V$_{2}$HfMoO$_{8}$ (#35) by PBEsol → formation energy -2.54 eV per atom
CoMnCr$_{4}$Se$_{8}$ (#216) by r2SCAN (remark: not the ground state) → formation energy -0.80 eV per atom
K3AlF6 (I4/m) by PET-MAD-S 1.6+D3(BJ) (machine-learned potential) → formation energy -3.49 eV per atom [expt.: K3AlF6 (I41/a): formation enthalpy = -3330 kJ/mol (298 K, thermochemical tables)]
LaPdScS$_{3}$ (#11) by r2SCAN → formation energy -1.92 eV per atom